First-principles data

Measurements on ZnMgO2 (alloy, P63mc) find a band gap of 4.5 eV (film). Calculations on ZnMgO2 in P-4m2, tetragonal (+2% equibiaxial strain in (100), other strain components zero) with PBE+rVV10L yield a calculated band gap of 1.69 eV.
Calculations on TaScSr2O6 in C2/m, monoclinic with HSE06 yield a calculated band gap of 5.03 eV.
Calculations on LaSbSe in Pnma, orthorhombic with HSE06 yield a calculated band gap of 0.55 eV.
Calculations on VNaN2 in P4/nmm, tetragonal with HSE06 yield a calculated band gap of 0.82 eV.
Calculations on CeCl2F6 in C2/m, monoclinic with r²SCAN+rVV10 yield a calculated band gap of 0.89 eV.
With WC, we obtain for PbCa in P4/mmm, tetragonal a calculated band gap of 0.00 eV.
Calculations on aluminum vanadate (AlVO4) in F-43m, cubic with HSE06 yield a calculated band gap of 4.95 eV.
With PBE, we obtain for OsLaP in P4/nmm, tetragonal a calculated band gap of 0.00 eV.
With PW91, we obtain for Pb4Ni3Pt in R3m, rhombohedral a calculated band gap of 0.00 eV.
With HSE06, we obtain for Ba2RhH5 in P4/nmm a calculated band gap of 0.86 eV.
Calculations on KRbS in Pnma, orthorhombic with r2SCAN yield a calculated band gap of 2.86 eV.
Measurements on CsCl (Pm-3m) at ambient pressure find a band gap of 8.3 eV. With HSE06, we obtain for B2 cesium chloride (under 4.5 GPa) a calculated band gap of 6.31 eV.
With HSE06, we obtain for Nb2BiSmO8 in C2, monoclinic (remark: 4f levels left out) a calculated band gap of 4.12 eV.
Measurements on CuPbAsS3 (Pmn21) find a band gap of 1.31 eV (orthorhombic). Calculations on seligmannite CuPbAsS3 with HSE06 yield a calculated band gap of 1.68 eV.
With PBE0@PBE, we obtain for calcium cyanamide (CaCN2) in R-3m, rhombohedral ((0001)-plane biaxial strain: +1.5%) a calculated band gap of 5.48 eV.
Calculations on TlBiO8N2 in I212121, orthorhombic with HSE06 yield a calculated band gap of 2.71 eV.
In the lab, CaMg2N2 (P-3m1) shows a band gap of 3.2 eV (trigonal P-3m1, powder, 300 K, diffuse reflectance). Calculations on calcium magnesium nitride (CaMg2N2) in P-3m1, trigonal with HSE06 yield a calculated band gap of 3.26 eV.
Calculations on PdMgGd in P-62m, hexagonal with PBE yield a calculated band gap of 0.00 eV.
Calculations on AgMn3CrSe5 in P3m1 with r2SCAN yield a calculated band gap of 1.20 eV.
Calculations on NbCsS3 in Cmc21, orthorhombic with r²SCAN+rVV10 yield a calculated band gap of 0.84 eV.
Calculations on TaAlPb2O6 in P4/mmm, tetragonal ((001)-plane biaxial strain: -0.5%) with HSE06@PBE yield a calculated band gap of 3.04 eV.
Calculations on LaIBr2 in Pmmn, orthorhombic with r²SCAN+rVV10 yield a calculated band gap of 2.91 eV.
With HSE06, we obtain for silicon tetrafluoride (SiF4) in I-43m, cubic a calculated band gap of 10.11 eV.
In the lab, CdAl2Se4 (I-4) shows a band gap of 3.07 eV (single crystal, 85 K, transmittance and reflectance). Calculations on cadmium aluminum selenide (CdAl2Se4) in Fd-3m, cubic with r2SCAN yield a calculated band gap of 2.04 eV.